Calculated properties

Within r2SCAN meta-GGA, Sr2RhO4 (space group I41/acd) is found to have a phonon band center of 281 1/cm, a Debye temperature θ$_D$ from the average phonon frequency of 540 K, a largest phonon band gap of 24 1/cm, an E$_{ZPE}$ of 52.3 meV atom⁻¹ and a constant-volume specific heat (Cv, 298 K) of 0.427 J/g·K. As measured, Sr2RhO4 (I41/acd) has a Debye temperature of 440 K (roughly, from the low-temperature heat capacity, on a single crystal).